In the laboratory, MoTe2 (orthorhombic Td, Pmn21, Z = 4) shows a cell volume V of 303.3 Å³. In the laboratory, CuH8C6N4Cl2 (P-1, Z = 2, 100 K, diffraction) shows a cell volume V of 445.8 Å³.